[WC] Cd4SSeTe2 (P-4m2): computed Eg^dir = 0.386 eV
[r2SCAN+rVV10] Sr2Sn4Te5S (C2/m): computed Eg^dir = 0.798 eV
[hybrid DFT (HSE06)] Mg2GeSiP4 (I-4): computed Eg^dir = 2.102 eV
[hybrid DFT (HSE06)] Au2ZnSnS4 (P-42c): computed Eg^dir = 0.444 eV
[DFT (r2SCAN)] Lu2O3 (Cmcm): computed Eg^dir = 3.119 eV [measured: Lu2O3 (cubic, Ia-3): band gap 5.8 eV]
[DFT-LDA] ZnPb2HgS4 (P-42m): computed Eg^dir = 1.164 eV
[HSEsol] ScAlN2 (R-3m): computed Eg^dir = 2.642 eV
[DFT-LDA] germanium tetrafluoride (I-43m), under 3 GPa pressure: computed Eg^dir = 4.870 eV
[r2SCAN+SOC] (100) Li2TlAsS4 surface (I-42m), 9.9 Å thin film: computed Eg^dir = 2.226 eV
[hybrid DFT (HSE06)] Sr2SiGeH12 (R-3m), +1.2% isotropic strain within the (0001) plane: computed Eg^dir = 3.214 eV, strain energy per atom = 0.609 meV/atom, mean in-plane stress (negative in compression) = 0.970 GPa
[HISS+SOC] Pb4S3Te (R3m) (remark: doubtful: it relaxed to a cell whose proportions differ from the given one's by over 8%): computed Eg^dir = 1.301 eV
[DFT (r2SCAN)] CaMgAl2O5 (Cm): computed Eg^dir = 3.915 eV
[GLLB-SC] TlPbI2Br (Pmmm), under 2 GPa pressure: computed Eg^dir = 2.201 eV
[hybrid DFT (HSE06)] sodium diselenide (P6_3/mmc): computed Eg^dir = 1.502 eV
[hybrid DFT (HSE06)] MgAg2GeO4 (I-4): computed Eg^dir = 2.192 eV
[hybrid DFT (HSE06)] HfO2 (Pca21): computed Eg^dir = 6.253 eV [measured: HfO2 (phase not stated): smallest direct gap 5.9 eV]
[DFT-LDA] MgHgZnS3 (P3m1): computed Eg^dir = 1.001 eV
[DD-r2SCANH] InAs7O12 (P1): computed Eg^dir = 4.129 eV
[HSE06+D3(BJ)] selenium (Pnnm): computed Eg^dir = 2.236 eV [measured: Se (P3221): smallest direct gap 1.95 eV (at an unstated temperature)]
[DFT (PBEsol)] LaLuO3 (P3m1), +0.75% uniaxial strain along [11-20]: computed Eg^dir = 4.334 eV [measured: LaLuO3 (Pnma): optical gap 5.6 eV (at an unstated temperature, on a single crystal)]
[HSE06@PBE] Zn2SiO4 (I-42d): computed Eg^dir = 4.747 eV [measured: Zn2SiO4 (willemite, R-3): band gap 5.4 eV]
[r2SCAN+D3(BJ)] MgSb2F8 (C2/m), isolated sheet, 2L: computed Eg^dir = 5.541 eV
[r2SCAN0] PNO (I212121): computed Eg^dir = 8.402 eV
[hybrid DFT (HSE06)] AlScIn2N4 (C2/m): computed Eg^dir = 3.101 eV
[rVV10] SnZnTe2 (P6_3mc), isolated sheet, layer count 1: computed Eg^dir = 1.084 eV
[hybrid DFT (HSE06)] (100) In2GaAsSb2 surface (I-4m2), 8.8 Å thin film: computed Eg^dir = 1.183 eV
[hybrid DFT (HSE06)] BaGa4O7 (Pmn2_1), +1% isotropic strain within the (001) plane: computed Eg^dir = 4.635 eV
[evGW0@r2SCAN] NaH4WNS4 (I-4): computed Eg^dir = 4.004 eV
[r2SCAN+rVV10] C3H6N8 (P-1), at 0.5 GPa: computed Eg^dir = 4.326 eV
[hybrid DFT (HSE06)] alpha-vanadium pentoxide (Pmmn), (100) plane strained biaxially by +3%, remaining dimensions unchanged: computed Eg^dir = 3.823 eV [measured: unstrained V2O5 (Pmmn): smallest direct gap 2.3 eV (powder, diffuse reflectance)]
[PBE0] Zn2SeTe (P3m1): computed Eg^dir = 2.123 eV [measured: ZnSe0.5Te0.5 (alloy, F-43m): band gap 2.12 eV]
[hybrid DFT (HSE06)] AlGeTaO6 (P42nm): computed Eg^dir = 3.714 eV